At the vdW-DF2 level, delta-aluminium oxyhydroxide [Pmn21, no. 31] shows an effective isotropic shear modulus μ of 100 GPa, a Young's modulus (isotropic average) of 232 GPa, an isotropic Poisson ratio ν of 0.154, a C11 of 384 GPa, a C12 of 68.7 GPa and a C13 of 105 GPa. Experiment gives it a shear modulus of 145.2 GPa (single crystal, Brillouin scattering). According to vdW-DF2, rock-salt zirconium monocarbide [Fm-3m, no. 225] has an effective isotropic shear modulus μ of 147 GPa, a Young's modulus (isotropic average) of 355 GPa, an isotropic Poisson ratio ν of 0.203, a C11 of 399 GPa, a C12 of 99.3 GPa and a C13 of 99.3 GPa. Measurements on ZrC (Fm-3m) find a shear modulus of 173 GPa (face-centred cubic), a Young's modulus of 390 GPa (293 K), a Poisson's ratio of 0.196, a C11 of 472 GPa (rock salt, single crystal) and a C12 of 100 GPa (roughly, at room temperature, from phonon dispersion curves). According to OFR2, L12 Pt3Co has an effective isotropic shear modulus μ of 100 GPa, a Young's modulus (isotropic average) of 266 GPa, an isotropic Poisson ratio ν of 0.324, a C11 of 355 GPa, a C12 of 201 GPa and a C13 of 201 GPa. In experiments on it, the C11 is 297 GPa (L12 ordered (Cu3Au type), single crystal, 300 K, inelastic neutron scattering). According to DFT (LDA), filled skutterudite Ru4PrP12 has an effective isotropic shear modulus μ of 109 GPa, a Young's modulus (isotropic average) of 274 GPa, an isotropic Poisson ratio ν of 0.255, a C11 of 330 GPa, a C12 of 114 GPa and a C13 of 114 GPa.